| Compound | Space group | expt. | Functional | Log moment slope with log volume | Hydrostatic bulk modulus [GPa] |
|---|---|---|---|---|---|
| Zr4Cu3Ga | Pmm2 | - | r2SCAN | 3.61 | 122 |
| tetragonal Pt5Co4 | I4/mmm | - | r2SCAN | 0.34 | 222 |
| monoclinic Ir3Rh4Fe2 | C2/m | - | r2SCAN | 0.71 | 276 |
| GdAl2 | Fd-3m | bulk modulus 80 GPa | r2SCAN | 0.09 | 81.5 |